Calculated properties

r2SCAN, quasi-harmonic to first order, at constant pressure, with the electrons' part, if any gives Tl2Ba2O3 (I213) a C<sub>p</sub>(300 K) from r2SCAN of 169.4 J/(mol K). r2SCAN, quasi-harmonic to first order, at constant pressure, with the electrons' part, if any gives YIn2 (Imma) a C<sub>p</sub>(300 K) from r2SCAN of 75.9 J/(mol K). As measured, B2O3 (amorphous) has a heat capacity of 62.8 J/(mol K) (298 K). r2SCAN, quasi-harmonic to first order, at constant pressure predicts that B2O3 (Cc) has a C<sub>p</sub>(300 K) from r2SCAN of 62.5 J/(mol K). r2SCAN, quasi-harmonic to first order, at constant pressure predicts that Sr<sub>2</sub>TiNbO<sub>6</sub> (I4/m, tetragonal) has a C<sub>p</sub>(300 K) from r2SCAN of 207 J/(mol K). r2SCAN, quasi-harmonic to first order, at constant pressure, with the electrons' part, if any predicts that Ag<sub>7</sub>Sn (Fm-3m, cubic) has a C<sub>p</sub>(300 K) from r2SCAN of 207.2 J/(mol K). In the lab, Li2Si2O5 (Ccc2) shows a heat capacity of 144.7 J/(mol K) (powder, 298.15 K, adiabatic calorimetry). r2SCAN, quasi-harmonic to first order, at constant pressure, with the electrons' part, if any gives Li<sub>2</sub>Si<sub>2</sub>O<sub>5</sub> (Ccc2, orthorhombic) a C<sub>p</sub>(300 K) from r2SCAN of 143.1 J/(mol K). r2SCAN, quasi-harmonic to first order, at constant pressure gives LiNb<sub>4</sub>S<sub>8</sub> (R3m, rhombohedral) a C<sub>p</sub>(300 K) from r2SCAN of 292 J/(mol K). As measured, NdTaO4 (C2/c) has a heat capacity of 121.4 J/(mol K) (powder, 298.15 K, adiabatic calorimetry). r2SCAN, quasi-harmonic to first order, at constant pressure, with the electrons' part, if any gives NdTaO4 (C2/c) a C<sub>p</sub>(300 K) from r2SCAN of 116.4 J/(mol K). r2SCAN, quasi-harmonic to first order, at constant pressure, with the electrons' part, if any gives Ca<sub>3</sub>LaPd<sub>4</sub> (Im-3m, cubic) a C<sub>p</sub>(300 K) from r2SCAN of 202.4 J/(mol K). r2SCAN, quasi-harmonic to first order, at constant pressure, with the electrons' part, if any predicts that NiGa<sub>5</sub> (I4/mcm, tetragonal) has a C<sub>p</sub>(300 K) from r2SCAN of 149.4 J/(mol K). r2SCAN, quasi-harmonic to first order, at constant pressure, with the electrons' part, if any gives Hf<sub>2</sub>Zr<sub>3</sub>Ir<sub>3</sub>N (P6<sub>3</sub>/mcm, hexagonal) a C<sub>p</sub>(300 K) from r2SCAN of 218.7 J/(mol K). As measured, LaS (Fm-3m) has a heat capacity of 11.498 cal/(mol K) (298 K). r2SCAN, quasi-harmonic to first order, at constant pressure, with the electrons' part, if any predicts that NaCl-type LaS has a C<sub>p</sub>(300 K) from r2SCAN of 48.2 J/(mol K). r2SCAN, quasi-harmonic to first order, at constant pressure gives ScZr (Pmmn, orthorhombic) a C<sub>p</sub>(300 K) from r2SCAN of 49.6 J/(mol K). r2SCAN+rVV10, quasi-harmonic to first order, at constant pressure, with the electrons' part, if any predicts that Ruddlesden-Popper K<sub>3</sub>Zn<sub>2</sub>F<sub>7</sub> has a C<sub>p</sub>(300 K) from r2SCAN of 276 J/(mol K). Experimentally, YPO4 (I41/amd) has a heat capacity of 103.81 J/(mol K) (298 K). r2SCAN, quasi-harmonic to first order, at constant pressure, with the electrons' part, if any gives tetragonal YPO<sub>4</sub> a C<sub>p</sub>(300 K) from r2SCAN of 99.0 J/(mol K). r2SCAN, quasi-harmonic to first order, at constant pressure, with the electrons' part, if any gives Tm3ScNi8Sn4 (P-6m2) a C<sub>p</sub>(300 K) from r2SCAN of 394 J/(mol K). r2SCAN, quasi-harmonic to first order, at constant pressure predicts that SrHF (P-62m) has a C<sub>p</sub>(300 K) from r2SCAN of 57.3 J/(mol K). r2SCAN, quasi-harmonic to first order, at constant pressure, with the electrons' part, if any gives Co<sub>2</sub>FeSi (Fm-3m, cubic) a C<sub>p</sub>(300 K) from r2SCAN of 89.2 J/(mol K). r2SCAN, quasi-harmonic to first order, at constant pressure, with the electrons' part, if any gives Ag<sub>2</sub>GeO<sub>3</sub> (P2<sub>1</sub>2<sub>1</sub>2<sub>1</sub>, orthorhombic) a C<sub>p</sub>(300 K) from r2SCAN of 122.4 J/(mol K). r2SCAN, quasi-harmonic to first order, at constant pressure, with the electrons' part, if any predicts that RbTaMoO6 (P41) has a C<sub>p</sub>(300 K) from r2SCAN of 172.8 J/(mol K). In experiments on PbB2O4 (phase not stated), the heat capacity is 26.5 cal/(mol K) (288 to 371 K). r2SCAN, quasi-harmonic to first order, at constant pressure, with the electrons' part, if any predicts that PbB<sub>2</sub>O<sub>4</sub> (Pbcn, orthorhombic) has a C<sub>p</sub>(300 K) from r2SCAN of 109.2 J/(mol K). r2SCAN, quasi-harmonic to first order, at constant pressure gives beta-Mg<sub>3</sub>As<sub>2</sub> (P-3m1, trigonal) a C<sub>p</sub>(300 K) from r2SCAN of 119.0 J/(mol K). r2SCAN, quasi-harmonic to first order, at constant pressure, with the electrons' part, if any predicts that ScZrN<sub>2</sub> (R-3m, rhombohedral) has a C<sub>p</sub>(300 K) from r2SCAN of 78.8 J/(mol K). r2SCAN, quasi-harmonic to first order, at constant pressure predicts that PbFCl-type LaSeF (P4/nmm) has a C<sub>p</sub>(300 K) from r2SCAN of 72.6 J/(mol K).